{"formula": "CuAsTe", "sg": "Pbcn, no. 60", "xc": "DFT-PBEsol", "V/N [Å³ per atom]": 24.2}
{"formula": "CO2", "sg": "Pbcn", "xc": "HSE06+D3", "remark": "doubtful: two programs disagree under rVV10", "V/N [Å³ per atom]": 15.6, "observed": "CO2 (Pa-3): volume 14.82 Å³/atom (150 K, diffraction)"}